r2SCAN gives Ba3Al3N5 (P-1) a largest principal value of the lattice thermal conductivity tensor at 300 K calculated with the r²SCAN functional of 4.86 W/(m·K).
r2SCAN gives BaMg$_2$In$_2$ (No. 139) an ε′(633 nm) of -6.7 and an imaginary part of the dielectric constant at a wavelength of 633 nm of 20.
GAM gives V4C2AsSe (P-6m2) a heat of formation of -0.09 eV atom⁻¹.
r2SCAN gives Pd$_6$Cu$_5$Au (No. 65) a mean Bader atomic volume of palladium of 15.6 Å3, a mean Bader atomic volume of copper of 11.1 Å3 and a mean Bader atomic volume of gold of 16.9 Å3.
r2SCAN gives Ca$_2$Rh$_2$Sb (No. 15) a V$_{zz}$(Ca) of 2.90 ×10²¹ V/m², an EFG asymmetry parameter η at the Ca site of 0.93, a magnitude of the Ca quadrupole coupling constant of 2.86 MHz, a highest Ca NQR frequency of 0.557 MHz, a V$_{zz}$(Rh) of -8.38 ×10²¹ V/m² and an EFG asymmetry parameter η at the Rh site of 0.49.
BEEF-vdW predicts that the neutral point defect $\mathrm{Al_{B}}$ in Ru$_4$Al$_3$B$_2$ (No. 123) (pure-element reservoirs, 36-atom supercell) (remark: doubtful: it includes the strain energy of another functional's geometry) has an energy of formation of 1.78 eV.
HSE06 gives Ca$_3$V$_2$O$_7$ (No. 8) a computed band-gap energy of 2.07 eV.
r2SCAN with HSE06 band edges gives Li on Ca's site in CaCrO4 (I41/amd) (remark: further charges may be stable) a (-/0) CTL above the VBM of 1.24 eV and a (-/0) CTL below the CBM of 2.46 eV.
r2SCAN + SOC predicts that electrons as charge carriers in BaTe$_2$ (barium ditelluride) (No. 140) (remark: The undoped crystal's own electrons and holes change the coefficient by 10 μV/K or more up to 10¹⁸ per cm³ at 600 K and up to 10¹⁹ at 900 K, and the second set's often at heavier doping and lower temperature too. Those values hang on the gap, and on giving electrons and holes the same relaxation time. r2SCAN usually makes a gap too narrow. HSE06 gives these bands a gap of 1.06 eV) has a thermopower at 900 K for a doping level of 1e+18 cm⁻³ of -157 μV/K, a thermopower at 900 K for a doping level of 1e+19 cm⁻³ of -500 μV/K, a thermopower at 900 K for a doping level of 1e+20 cm⁻³ of -354 μV/K and a thermopower at 900 K for a doping level of 1e+21 cm⁻³ of -171 μV/K.
r2SCAN gives W$_3$VSi$_2$C$_6$ (No. 156) (pressure: 2.5 GPa) a density of states within about 0.4 eV of the Fermi energy of 0.468 states/eV per atom.
r2SCAN gives Sr$_3$AuSn$_3$ (No. 12) a density of states at the Fermi level of 0.28 per eV per atom.
HSE06 predicts that the point defect $\mathrm{N_{O}}$ in scheelite-type barium molybdate has a (2+/3+) CTL above the VBM of 1.31 eV, a (2+/3+) CTL below the CBM of 4.27 eV, a (-/0) CTL above the VBM of 2.51 eV and a (-/0) CTL below the CBM of 3.07 eV.
r2SCAN with HSE06 band edges predicts that the point defect $\mathrm{Va_{F}}$ in SrSnF$_6$ (No. 225) has an emission linewidth at 300 K for hole capture by the 0 charge state of 0.90 eV.
r2SCAN gives Y$_4$Cu$_2$AuZn (No. 166) a n(Y 4d) per atom summed over filled states of 2.3, a centroid of the occupied Y 4d PDOS (E$_F$ = 0) of -2.05 eV, a n(Cu 3d) per atom summed over filled states of 9.7, a centroid of the occupied Cu 3d PDOS (E$_F$ = 0) of -3.06 eV, a n(Au 5d) per atom summed over filled states of 9.5 and a centroid of the occupied Au 5d PDOS (E$_F$ = 0) of -5.32 eV.
r2SCAN+rVV10 predicts that NiAl(110)/Ti-terminated Ti$_3$SiC$_2$(0001) has a work of separation of 4.10 J m⁻², a work of adhesion (capped at twice the metal surface energy) of 4.00 J m⁻², an equilibrium contact angle of 0 deg and an equilibrium interface separation d$_{eq}$ of 2.30 Å.
r2SCAN gives La$_2$Ni$_4$GeP$_3$ (No. 115) a superconducting transition temperature for μ* = 0.10 of 3.6 K and a superconducting transition temperature for μ* = 0.16 of 1.6 K.
r2SCAN with HSE06's shift predicts that amorphous Nb67Hf23Pb10 oxide (remark: a learned potential made the glass) has a computed Tauc gap of 4.164 eV and a n(633 nm) of 2.144.
r2SCAN+U gives CaNp(PO4)2 (C2) a Np-projected spin moment magnitude from a calculation with spin-orbit coupling of 2.55 Bohr magnetons and a net spin magnetic moment including spin–orbit interaction of 2.87 μB per formula unit.
PBEsol gives Sc$_8$In$_2$AlGa (No. 44) (ε$_{biax}$ = +4.5% in the (100) plane, all other strains zero) a density of states within about 0.4 eV of the Fermi energy of 1.197 states/eV per atom, a ΔE vs. the undeformed cell of 40.15 meV atom⁻¹ and a mean biaxial stress (tension positive) of 5.969 GPa.
r2SCAN and HSE06 predicts that Mg$_2$Cr$_3$TiS$_8$ (No. 166) has an ε(0) of 10.7.
r2SCAN predicts that SrIn$_4$ (No. 139) has an interband ε$_2$ at 0.5 eV of 56, an interband ε$_2$ at 0.75 eV of 24, an interband ε$_2$ at 1 eV of 18, an interband ε$_2$ at 1.25 eV of 27, an interband ε$_2$ at 1.5 eV of 30 and an interband ε$_2$ at 2 eV of 28.
r2SCAN gives Zr4Al (I4/m) a V/N of 21.7 Å3/atom.
r2SCAN+rVV10 gives CaFe2I6 (C2/m) a heat of formation of -1.07 eV atom⁻¹.
HSE06 + SOC gives In0.9375Ga0.0625P/In0.625Al0.375As on InP(001) a conduction band offset ΔE$_c$ (positive if lower in the first layer) of 0.047 eV, a valence band offset ΔE$_v$ (positive if lower in the second layer) of -0.264 eV, a computed band gap of the first layer of 1.365 eV and a computed band gap of the second layer of 1.149 eV.
r2SCAN predicts that Ca$_2$ScSbO$_6$ (No. 12) has a minimum Sb–O interatomic distance of 1.98 Å, a minimum Sc–O interatomic distance of 2.08 Å and a minimum Ca–O interatomic distance of 2.33 Å.
r2SCAN gives Sr$_2$ScIr$_4$Ge$_3$ (No. 115) a minimum Ir–Ge interatomic distance of 2.49 Å, a minimum Sc–Ir interatomic distance of 2.62 Å and a minimum Sr–Ge interatomic distance of 3.24 Å.
r2SCAN + SOC gives electrons as charge carriers in BiI$_3$ (bismuth triiodide) (No. 162) a peak relaxation-time-normalized power factor at 300 K of 2.4 ×10¹⁰ W/(m K² s), a peak relaxation-time-normalized power factor at 600 K of 6.5 ×10¹⁰ W/(m K² s) and a peak relaxation-time-normalized power factor at 900 K of 12 ×10¹⁰ W/(m K² s).
r2SCAN+U predicts that a random alloy of V0.75Sn0.25O2 (Pmma) (remark: The cell didn't keep the structure that is given, since the atoms of one kind of site moved 0.18 Å together, so its values are those of a distorted form) has an alloy mixing energy E$_{mix}$ of 23.9 meV atom⁻¹, an Ω (regular solution model) of 0.382 eV per shared site, a net spin magnetic moment per atom of 0.25 μ_B/atom, a ρ$_{calc}$ of 5.30 g/cm^3 and a volume in excess of the Vegard's law prediction of 0.3 %.
r2SCAN+rVV10 predicts that BiGaAl$_2$S$_6$ (No. 15) has a root-mean-square displacement of Bi along one axis at 0 K of 0.040 Å, a root-mean-square displacement of Ga along one axis at 0 K of 0.047 Å, a root-mean-square displacement of Al along one axis at 0 K of 0.057 Å and a root-mean-square displacement of S along one axis at 0 K of 0.057 Å.
r2SCAN predicts that La$_6$Mg$_{23}$ (No. 225) has a V$_{zz}$(La) of 10.1 ×10²¹ V/m², an EFG asymmetry parameter η at the La site of 0.00, a magnitude of the La quadrupole coupling constant of 50.1 MHz and a highest La NQR frequency of 10.7 MHz.
HSEsol gives spinel CuIn$_5$S$_8$ a computed band-gap energy of 1.18 eV. Experimentally, CuIn5S8 (alloy, Fd-3m) has a band gap of 1.35 eV (0 K, intrinsic resistivity and Hall effect).
r2SCAN gives Nb$_3$Co$_8$Pt (No. 156) a free-carrier plasma frequency of 2.21 eV, an rms band velocity at the Fermi level of 1.58 ×10⁵ m/s, a resistivity–mean free path product (ρλ) of 17.8 ×10⁻¹⁶ Ω m², a lowest Drude plasma frequency of 1.74 eV, a largest principal value of ω$_p$ of 2.41 eV and a ρ$_{0λ}$ along the best axis of 15.4 ×10⁻¹⁶ Ω m².